DFT results

formula & symmetry & system & method & remark & result & experimental value \\
\hline
tetragonal HfV$_3$N$_4$ (hafnium vanadium nitride) & P4/mmm, #123 & - & SevenNet-0 (machine-learned potential) & - & formation energy -1.16 eV/atom & - \\
monoclinic intermetallic Au$_3$CuSn$_4$ & C2/m, #12 & biaxially strained by +1% in the (001) plane & PBEsol & - & calculated bandgap 0.00 eV & - \\
calcite-type AlBO$_3$ & R$\bar{3}$c, #167 & - & r2SCAN & - & m$_h$* along the heaviest direction 2.42 m_0; splitting between the top two valence bands at the VBM 0.00 eV; minimum CB to CB+1 separation ΔE$_{min}$ around the CBM 0.71 eV; minimum splitting between the top two valence bands near the VBM 0.00 eV & - \\
perovskite CaCoH$_3$ & - & - & r2SCAN & - & net magnetization 0.00 μ_B/atom & - \\
monoclinic K$_2$SnBr$_6$ (potassium tin bromide) & Pc, #7 & - & HSE06 & - & calculated direct band gap 3.13 eV & - \\
monoclinic SO$_3$ & P2$_1$/c, #14 & - & r2SCAN+rVV10 & - & volumetric mass density 2.62 g/cm^3; decomposition energy (negative if stable) -205 meV per atom; cohesive energy (E$_{coh}$) 4.07 eV/atom & density = 2.42 g/cm³ (asbestos-like form); SO3 (phase not stated): cohesive energy = 1480.8 kJ/mol (enthalpy of atomisation at 298.15 K) \\
half-Heusler VCoSn & - & - & PET-OMat-S (machine-learned potential) & without LO-TO splitting & highest Γ-point phonon frequency 251 cm-1 & - \\
Y2Al5C5 & R3m & - & r2SCAN & - & volumetric mass density 4.07 g/cm^3; decomposition energy (negative if stable) 29 meV per atom; cohesive energy (E$_{coh}$) 5.77 eV/atom; DOS at E$_F$ 0.14 per eV per atom & - \\
hexagonal HfTaCAs & P$\bar{6}$m2, #187 & - & r2SCAN & - & volumetric mass density 12.47 g/cm^3; cohesive energy (E$_{coh}$) 7.11 eV/atom; DOS at E$_F$ 0.153 per eV per atom & - \\
WO3 & R-3c & - & r2SCAN & - & calculated direct band gap 1.35 eV & WO3 (P21/c): smallest direct gap = 3.5 eV (direct optical gap, photoelectrochemical) \\
Rb7NbAs4 & Pmn21 & - & r2SCAN+rVV10 & - & lowest zone-centre optical mode frequency 31 cm-1; frequency of the highest phonon mode 274 cm-1 & - \\
cubic Rb$_2$LiScBr$_6$ (rubidium lithium scandium bromide) & Fm$\bar{3}$m, #225 & - & r2SCAN & - & formation energy -1.97 eV/atom & - \\
Na4Sr2O(PO4)2 & I4/m & - & r2SCAN & - & cell volume per atom 13.1 Å^3/atom & - \\
orthorhombic TaMoB$_2$ (tantalum molybdenum boride) & Amm2, #38 & - & r2SCAN & - & net magnetization 0.00 μ_B/atom & - \\
NbNI & - & sheet, parallel-stacked bilayer, I on top of Nb & rev-vdW-DF2 & - & calculated bandgap 0.00 eV & - \\
cubic perovskite KVF$_3$ & - & - & PBEsol & not the ground state & cell volume per atom 13.9 Å^3/atom & volume = 14.10 Å³/atom (diffraction) \\